N12-SX predicts that MgH2OCl2(100) in Pnma (8.8 Å slab) has a calculated Eg (direct) of 6.335 eV.
TPSSh predicts that Sr2Ca2Sb2Se in I4/mmm has a calculated Eg (direct) of 1.587 eV.
PBEsol gives Mg2BiSbO6 in R-3 a calculated Eg (direct) of 2.524 eV.
SCAN+rVV10 predicts that Mg3Hg2STe4 in R3m (+3% uniaxial strain along [1-100]) has a calculated Eg (direct) of 0.307 eV.
Measurements on ScVO4 (I41/amd) find an optical gap of 3.49 eV (77 K, lowest band of the luminescence excitation spectrum). GW (G₀W₀@HSE06) predicts that scandium vanadate in C2/m has a calculated Eg (direct) of 4.655 eV.
HISS+SOC predicts that the (010) surface of BaSrMgAs2 in Cmc21 (17.3 Å film) has a calculated Eg (direct) of 1.575 eV.
SCAN+rVV10 gives SrCdYTaO6 in F-43m a calculated Eg (direct) of 2.831 eV.
HSE06 predicts that Pb3CdSeTe3 in Cm has a calculated Eg (direct) of 1.275 eV.
Experiment gives Ga0.4Al0.6N (alloy, P63mc) a band gap of 5.0 eV (film, 10 K, band-edge photoluminescence peak). evGW0@r²SCAN gives ordered Ga0.4Al0.6N in R3m ((0001)-plane biaxial strain: -1.2%) a calculated Eg (direct) of 4.720 eV.
r²SCAN+D3(BJ) predicts that TeBr in P-1 has a calculated Eg (direct) of 1.184 eV.
Measurements on unstrained Ga2O3 (β, C2/m) find a smallest direct gap of 4.9 eV (ARPES). r2SCAN predicts that monoclinic gallium oxide (+2.4% (100) biaxial strain, out-of-plane dimension fixed) has a calculated Eg (direct) of 2.688 eV.
HSE06@PBE gives Sn2Ge2SeTe3 in Cm (shear strain of +4.5% between the [010] and [001] directions) a calculated Eg (direct) of 0.743 eV.
HSE12s gives germanium ditelluride(001) in C2/c (11.5 Å slab) a calculated Eg (direct) of 1.182 eV.
HSE06 gives In3BN4 in P-43m (P = 3 GPa) a calculated Eg (direct) of 1.471 eV.
HSE06 predicts that calcium tungstate in P2/c (+1.6% (100) biaxial strain, out-of-plane dimension fixed) has a calculated Eg (direct) of 5.048 eV.
optB88-vdW gives Mg2CuInS4 in I-42m a calculated Eg (direct) of 1.139 eV.